## TaRuGe [P-6m2]
HSE06 hybrid DFT results
density of states within about 0.2 eV of the Fermi level: 0.362 states/eV per atom
mean Fermi velocity: 7.776 10⁵ m/s
shear modulus (Hill average): 99.36 GPa
Young's modulus (Hill average): 262.7 GPa
elastic constant C11: 438.4 GPa
elastic constant C12: 246.5 GPa

## ordered MoSe0.5S1.5 [#156]
HSE06 hybrid DFT results
theoretical band gap: 1.17 eV
expt.: MoSe0.5S1.5 (alloy, P63/mmc): optical gap 1.79 eV (1 layer, photoluminescence)

## Sr2Ni4SnAs3 [#115]
r2SCAN meta-GGA results
unscreened plasma energy of free electrons: 4.02 eV
least unscreened plasma energy over polarisations: 2.92 eV
lowest plasmon: 15.01 eV
plasmonic quality −ε1/ε2 at 633 nm: 0.38
sunlight absorbed by an opaque piece: 45 %
daylight through a 10 nm film: 49 %

## CaAl2Si2-type BaCd2As2
r²SCAN + spin-orbit coupling results
remark: The undoped crystal's own electrons and holes change the coefficient by 10 μV/K or more up to 10¹⁹ per cm³ at 900 K, and the second set's often at heavier doping and lower temperature too. Those values hang on the gap, and on giving electrons and holes the same relaxation time. r2SCAN usually makes a gap too narrow. HSE06 gives these bands a gap of 0.88 eV
undoped Seebeck coefficient (a, 600 K): -413 μV/K
undoped Seebeck coefficient (a, 900 K): -293 μV/K
undoped Seebeck coefficient (c, 600 K): 656 μV/K
undoped Seebeck coefficient (c, 900 K): 426 μV/K

## K2Sr(SO4)2 [R-3m]
r2SCAN meta-GGA results
density: 3.33 g/cm³
energy above competing phases: -11 meV/atom
cohesive energy: 4.68 eV/atom
expt.: density 3.32 g/cm³ (kalistrontite, X-ray density from cell)

## Ni2V4O9 [#9]
r²SCAN+U shifted to the HSE06 gap results
theoretical onset above band gap: 0.01 eV
onset of direct absorption at 10 per μm: 1.68 eV
direct absorption at 589 nm: 36 per μm
efficiency of an ideal solar cell 0.5 μm thick by direct absorption: 29.7 %

## stibnite-type bismuth trisulfide, S antisite on the Bi site, Wyckoff position 4c at (0.01, 0.25, 0.17)
DD-RSH-CAM results
transition level above valence band (+1/-1): 1.05 eV
transition level below conduction band (+1/-1): 0.88 eV

## Ti4Ta3MoC6 [#1]
r2SCAN meta-GGA results
energy of formation: -0.84 eV/atom

## TiNi2Al5 [#139], (100) facet, 7.8 Å thick film
r²SCAN+rVV10 results
density of states within about 0.2 eV of the Fermi level: 0.501 states/eV per atom

## film of Pm-3m YPt3 (110) on Ia-3 Sc2O3 (110)
r²SCAN+rVV10 with HSE06 band edges results
remark: this method failed a lab check: a barrier's change between two metals on one substrate
electron barrier: 2.36 eV
hole barrier: 3.33 eV

## lead bromoiodide [#62], Te substitutional on I
r²SCAN+rVV10 with HSE06 band edges results
remark: further charges may be stable
emission width at 300 K (electron capture at charge 0): 0.43 eV

## LaCoTeO6 [#149]
r²SCAN+U and r²SCAN results
strongest Raman line: 721 cm-1
strongest Raman line percent of area: 59
strongest Raman line efficiency: 370 ×10⁻⁹ per cm per sr
total Raman efficiency: 630 ×10⁻⁹ per cm per sr
mean electronic permittivity: 4.28